* LiHSe (P6_3/m): DFT (PBE) cell volume per atom 20.9 Å3/atom
* WGeSi (I4mm): PBE+rVV10L in-plane ρ0 × λ (⊥ c) 50.99 10⁻¹⁶ Ω m², c-axis resistivity scaling figure of merit (ρ0λ) 35.75 10⁻¹⁶ Ω m²
* Föppl-structure LiO, at p = 1.5 GPa: DFT (PBEsol) relative change in volume ΔV/V0 -1.856 %
* CsMnCrI6 (C2): r2SCAN+U formation energy per atom -0.81 eV atom⁻¹
* SrAg (P4/mmm): DFT (PBE) density of states within about 0.4 eV of the Fermi energy 0.704 states/eV per atom
* Li9Cr2F15 (P-1): r2SCAN+U formation energy per atom -3.15 eV atom⁻¹
* α-LiAlO2 (R-3m), -0.8% biaxial strain in the (11-20) plane: DFT (PBEsol) length of lattice vector c 14.08 Å, crystal density 3.440 g/cm^3, avg. NN distance rNN 1.949 Å, distance from oxygen to the closest atom in its first coordination shell 1.905 Å, longest O–X distance (X = first-shell neighbor) 2.092 Å, lattice strain perpendicular to the (11-20) planes 0.240 %; vs expt.: unstrained LiAlO2 (α, R-3m): a = 2.799, c = 14.18 Å, density = 3.401 g/cm³
* Sr2FeAlO5 (Ima2): r2SCAN+U cell volume per atom 12.8 Å3/atom
* ordered Mg0.5Zn0.5Se (P3m1): DFT-LDA lowest optical phonon frequency at Γ (imaginary shown as negative) 51.26 cm^-1
* Heusler AlNi2Sc: r2SCAN meta-GGA bandwidth of hyperbolic dispersion 0.00 eV, CIELAB chroma C*ab 1, lightness L* 71, colour coordinate a* -1, b* component in CIE L*a*b* color space 0.00, lowest plasma energy ħω_p over all polarisations 5.41 eV
* HgSe (P3_221), substitutional zinc on the mercury site, substituted fraction x = 1/12: r2SCAN+D3(BJ) substitution energy E_sub -0.67 eV
* V4P (Pm-3m): DFT (PBE) (remark: doubtful) formation energy per atom 0.37 eV atom⁻¹
* SnPb2F6 (Cmcm): r2SCAN+rVV10 cell volume per atom 17.6 Å3/atom
* LaIr2GaSn (P4/nmm): DFT (PBE) crystal density 11.40 g/cm^3, energy relative to competing phases 18 meV/atom, atomisation energy per atom 5.59 eV atom⁻¹, N(EF) 0.53 per eV per atom
* rutile-type RuO2, +1% (001) biaxial strain: DFT (PBEsol) calculated bandgap energy 0.00 eV; vs expt.: unstrained RuO2 (P42/mnm): band gap = 0 eV (a metal, no gap)
* Cu7AgO4 (P2/m): DFT (PBE) calculated bandgap energy 0.58 eV
* Hf2SrBa2O7 (I4/mmm): PBE0 formation energy per atom -3.33 eV atom⁻¹
* chalcopyrite CuInSe2 (I-42d), (110) surface, 8.2 Å film: PBE+D3 conduction band minimum below the vacuum level 4.26 eV; vs expt.: CuInSe2 (chalcopyrite, I-42d): surface electron affinity = 4.58 eV (300 K)
* Gd2O2Te (P-3m1): r2SCAN meta-GGA bulk modulus 100 GPa
* L12 Al3Sc, at p = 2.5 GPa: DFT (PBEsol) lowest optical phonon frequency at Γ (imaginary shown as negative) 251.6 cm^-1, total EPC strength λ 0.182, electronic mean free path ℓ at 300 K 24.16 nm
* NaNbOBr4 (C2): rev-vdW-DF2 crystal density 4.12 g/cm^3
* NiSeO4 (Cmcm): r2SCAN+rVV10 formation energy per atom -0.93 eV atom⁻¹
* UGaInO6 (P312): r2SCAN meta-GGA cell volume per atom 12.1 Å3/atom
* ZnTe (F-43m), -0.75% (001) biaxial strain: DFT (PBE) (remark: without LO-TO splitting) ω_max(Γ) 172 cm^-1; vs expt.: unstrained ZnTe (F-43m): highest zone-centre phonon = 176.8 cm⁻¹ (inelastic neutron scattering at room temperature)
* Al5Mo (R-3c): r2SCAN meta-GGA ω_max(Γ) without LO-TO splitting 415 cm^-1, lowest optical phonon frequency 157 cm^-1, root mean square phonon frequency ω_rms 271 cm^-1
* TcTl2Cl6 (Fm-3m): r2SCAN+rVV10 cell volume per atom 25.5 Å3/atom
* ordered Hf0.5Zr0.5GeO4 (I-4), +3% (001) biaxial strain: HSE06@PBE calculated bandgap energy 5.37 eV
* Sn2SeBr2 (C2/m): r2SCAN, of the electrons alone, at long wavelengths birefringence Δn 0.490, n 2.799
* CuAu-ordered In0.5Ga0.5P: LAK harmonic average of the effective mass of holes over crystal directions 0.228 mₑ, energy of mixing ΔE_mix (reference states: InP and GaP, both in space group F-43m) 30.72 meV/atom
* Co3Fe5 (Im-3m), -1.5% (111) biaxial strain: CHGNet 0.3.0 (machine-learned potential) elastic strain energy 4.383 meV/atom, average in-plane stress (tensile positive) -4.287 GPa
* GeTe (Pnma): r2SCAN+rVV10 cell volume per atom 28.4 Å3/atom; vs expt.: GeTe (Fm-3m): volume = 27.27 Å³/atom (diffraction)
* Cd2BaI6 (P-3m1): HSE06+D3 cell volume per atom 37.9 Å3/atom